Simulation summary

[r2SCAN] Hf2MoAg (space group Fm-3m, no. 225): lowest optical phonon at the zone centre (negative if imaginary) = 140.0 cm⁻¹, mean linear thermal expansion coefficient at 300 K = 8.001 10⁻⁶/K, mean Grüneisen parameter at 300 K = 1.691, heat capacity at constant pressure at 300 K = 99.40 J/(mol K), entropy at 298.15 K = 155.68 J/(mol K)
[r2SCAN] Ga2Al3As5 (space group C2, no. 5): lowest optical phonon at the zone centre (negative if imaginary) = 99.11 cm⁻¹, mean linear thermal expansion coefficient at 300 K = 4.951 10⁻⁶/K, mean Grüneisen parameter at 300 K = 0.685, heat capacity at constant pressure at 300 K = 225.0 J/(mol K), entropy at 298.15 K = 286.6 J/(mol K)
[PET-OMAD-S (machine-learned potential)] Ni2Si3 (space group P6_3/mmc, no. 194): lowest optical phonon at the zone centre (negative if imaginary) = 98.51 cm⁻¹, mean linear thermal expansion coefficient at 300 K = 10.12 10⁻⁶/K, mean Grüneisen parameter at 300 K = 1.757, heat capacity at constant pressure at 300 K = 109.00 J/(mol K), entropy at 298.15 K = 112.25 J/(mol K)
[PBEsol] sulvanite-type Cu3VTe4: lowest optical phonon at the zone centre (negative if imaginary) = 62.27 cm⁻¹, mean linear thermal expansion coefficient at 300 K = 10.74 10⁻⁶/K, mean Grüneisen parameter at 300 K = 0.701, heat capacity at constant pressure at 300 K = 190.72 J/(mol K), entropy at 298.15 K = 303.36 J/(mol K)
[r2SCAN] CaMgS2 (space group R-3m): lowest optical phonon at the zone centre (negative if imaginary) = 172.8 cm⁻¹, mean linear thermal expansion coefficient at 300 K = 14.16 10⁻⁶/K, thermal expansion coefficient across the c axis at 300 K = 14.51 10⁻⁶/K, thermal expansion coefficient along the c axis at 300 K = 13.45 10⁻⁶/K, mean Grüneisen parameter at 300 K = 1.596, heat capacity at constant pressure at 300 K = 92.80 J/(mol K)
[r2SCAN] MgSO4 (space group Pmn2_1, no. 31): lowest optical phonon at the zone centre (negative if imaginary) = 171.1 cm⁻¹, mean linear thermal expansion coefficient at 300 K = 10.55 10⁻⁶/K, mean Grüneisen parameter at 300 K = 1.099, heat capacity at constant pressure at 300 K = 95.82 J/(mol K), entropy at 298.15 K = 86.64 J/(mol K) [experiment: MgSO4 (Cmcm): linear thermal expansion coefficient = 12.5 10⁻⁶/K (300 K, neutron powder diffraction); MgSO4 (orthorhombic): standard entropy = 91.6 J/(mol K) (298 K); MgSO4 (phase not stated): heat capacity = 96.5 J/(mol K) (298 K)]
[PBEsol] NiAs-type IrSb: lowest optical phonon at the zone centre (negative if imaginary) = 50.82 cm⁻¹, mean linear thermal expansion coefficient at 300 K = 9.015 10⁻⁶/K, thermal expansion coefficient across the c axis at 300 K = 14.13 10⁻⁶/K, thermal expansion coefficient along the c axis at 300 K = -1.220 10⁻⁶/K, mean Grüneisen parameter at 300 K = 2.318, heat capacity at constant pressure at 300 K = 49.86 J/(mol K)
[PET-OMAD-S (machine-learned potential)] Mg3RhCd2 (space group P4/mmm, no. 123): lowest optical phonon at the zone centre (negative if imaginary) = 70.35 cm⁻¹, mean linear thermal expansion coefficient at 300 K = 18.35 10⁻⁶/K, mean Grüneisen parameter at 300 K = 1.661, heat capacity at constant pressure at 300 K = 144.66 J/(mol K), entropy at 298.15 K = 214.38 J/(mol K)
[r2SCAN] Ca2AuAs (space group Fm-3m, no. 225): lowest optical phonon at the zone centre (negative if imaginary) = 66.49 cm⁻¹, mean linear thermal expansion coefficient at 300 K = 18.29 10⁻⁶/K, mean Grüneisen parameter at 300 K = 1.809, heat capacity at constant pressure at 300 K = 99.40 J/(mol K), entropy at 298.15 K = 170.88 J/(mol K)
[r2SCAN] CaMg2SbAs (space group P3m1, no. 156): lowest optical phonon at the zone centre (negative if imaginary) = 95.87 cm⁻¹, mean linear thermal expansion coefficient at 300 K = 13.65 10⁻⁶/K, thermal expansion coefficient across the c axis at 300 K = 12.25 10⁻⁶/K, thermal expansion coefficient along the c axis at 300 K = 16.46 10⁻⁶/K, mean Grüneisen parameter at 300 K = 1.320, heat capacity at constant pressure at 300 K = 118.85 J/(mol K)
[PBEsol] B4P2AsSb (space group P-4m2, no. 115): lowest optical phonon at the zone centre (negative if imaginary) = 124.8 cm⁻¹, mean linear thermal expansion coefficient at 300 K = 3.703 10⁻⁶/K, thermal expansion coefficient across the c axis at 300 K = 3.580 10⁻⁶/K, thermal expansion coefficient along the c axis at 300 K = 3.947 10⁻⁶/K, mean Grüneisen parameter at 300 K = 0.782, heat capacity at constant pressure at 300 K = 132.48 J/(mol K)
[PBEsol] NbW3 (space group P4/mmm, no. 123): lowest optical phonon at the zone centre (negative if imaginary) = 151.5 cm⁻¹, mean linear thermal expansion coefficient at 300 K = 4.537 10⁻⁶/K, thermal expansion coefficient across the c axis at 300 K = 4.545 10⁻⁶/K, thermal expansion coefficient along the c axis at 300 K = 4.521 10⁻⁶/K, mean Grüneisen parameter at 300 K = 1.603, heat capacity at constant pressure at 300 K = 95.68 J/(mol K)
[PET-OMAD-S (machine-learned potential)] LuSc3N4 (space group P4/mmm): lowest optical phonon at the zone centre (negative if imaginary) = 134.2 cm⁻¹, mean linear thermal expansion coefficient at 300 K = 8.376 10⁻⁶/K, thermal expansion coefficient across the c axis at 300 K = 8.012 10⁻⁶/K, thermal expansion coefficient along the c axis at 300 K = 9.105 10⁻⁶/K, mean Grüneisen parameter at 300 K = 1.746, heat capacity at constant pressure at 300 K = 156.80 J/(mol K)
[PET-OMAD-S (machine-learned potential)] MgYPdCu (space group F-43m): lowest optical phonon at the zone centre (negative if imaginary) = 81.33 cm⁻¹, mean linear thermal expansion coefficient at 300 K = 16.46 10⁻⁶/K, mean Grüneisen parameter at 300 K = 1.883, heat capacity at constant pressure at 300 K = 98.36 J/(mol K), entropy at 298.15 K = 159.76 J/(mol K)
[PET-OMAD-S (machine-learned potential)] ScIr2In (space group Fm-3m): lowest optical phonon at the zone centre (negative if imaginary) = 140.2 cm⁻¹, mean linear thermal expansion coefficient at 300 K = 8.576 10⁻⁶/K, mean Grüneisen parameter at 300 K = 1.993, heat capacity at constant pressure at 300 K = 95.64 J/(mol K), entropy at 298.15 K = 135.60 J/(mol K)
[r2SCAN] Pb3P4 (space group P-43m, no. 215): lowest optical phonon at the zone centre (negative if imaginary) = 51.01 cm⁻¹, mean linear thermal expansion coefficient at 300 K = 4.496 10⁻⁶/K, mean Grüneisen parameter at 300 K = 0.338, heat capacity at constant pressure at 300 K = 163.17 J/(mol K), entropy at 298.15 K = 263.76 J/(mol K)